First-principles data

ordered CdSe0.5S0.5 (Cmmm) by hybrid DFT (HSE06) -> average volume per atom 28.6 A^3/atom
Sr6RhCu (P-31c) by DFT (r2SCAN) -> average volume per atom 42.8 A^3/atom
α-Bi2SeO5 (Aem2), +1.6% biaxial strain in the (100) plane by rVV10 -> average volume per atom 16.7 A^3/atom [expt.: unstrained Bi2SeO5 (Aem2): volume 15.91 Å³/atom (293 K, diffraction)]
Cd4Zn2S3Se3 (C2/m) by DFT (r2SCAN) -> average volume per atom 20.5 A^3/atom
Sr2CrZrO6 (I4/m) by r2SCAN+U -> average volume per atom 12.5 A^3/atom
Ta2CoAs (P21/m) by DFT (r2SCAN) -> average volume per atom 15.2 A^3/atom
Y2BiPS2 (P-4m2) by DFT (r2SCAN) -> average volume per atom 22.3 A^3/atom
PdCuPTe2 (Cmc21) by DFT (r2SCAN) -> average volume per atom 21.9 A^3/atom
ordered BCl0.5Br2.5 (Pm) by r2SCAN+D3(BJ) -> average volume per atom 30.0 A^3/atom
C6H4N2O2S (P21/c) by r2SCAN+rVV10 -> average volume per atom 11.3 A^3/atom [expt.: volume 11.74 Å³/atom (100 K, diffraction)]
BeHgS2 (Pmn21) by DFT (r2SCAN) -> average volume per atom 19.3 A^3/atom
LiTiTe2 (P-3m1) by DFT (r2SCAN) -> average volume per atom 23.9 A^3/atom
CaGaSb2 (R-3m) by DFT (r2SCAN) -> average volume per atom 27.4 A^3/atom
CePt2Zn3 (P6/mmm) by DFT-PBEsol -> average volume per atom 17.1 A^3/atom
CaTi4O8 (C2/m) by r2SCAN+U -> average volume per atom 13.3 A^3/atom
MgZnSbN3 (Cm), (1,1) superlattice by hybrid DFT (HSE06) -> average volume per atom 13.2 A^3/atom
Tm3Ni3Al (Cmcm) by DFT (r2SCAN) -> average volume per atom 18.1 A^3/atom
Mg3ScN3 (R-3m) by DFT (r2SCAN) -> average volume per atom 12.1 A^3/atom
Co2Fe3 (C2/m), +1.2% biaxial strain in the (001) plane by DFT-PBEsol -> average volume per atom 11.2 A^3/atom
MgNb3O6 (P-62m) by DFT (r2SCAN) -> average volume per atom 12.0 A^3/atom
NbWO5 (P4/nmm) by CHGNet 0.3.0 (machine-learned potential) -> average volume per atom 15.1 A^3/atom
NbV2Si (P42/mmc) by DFT (r2SCAN) -> average volume per atom 14.2 A^3/atom
Cd3TeO6 (P21/c) by DFT (r2SCAN) -> average volume per atom 12.6 A^3/atom
Ba2Au3InBi4 (P-4m2) by r2SCAN+rVV10 -> average volume per atom 29.8 A^3/atom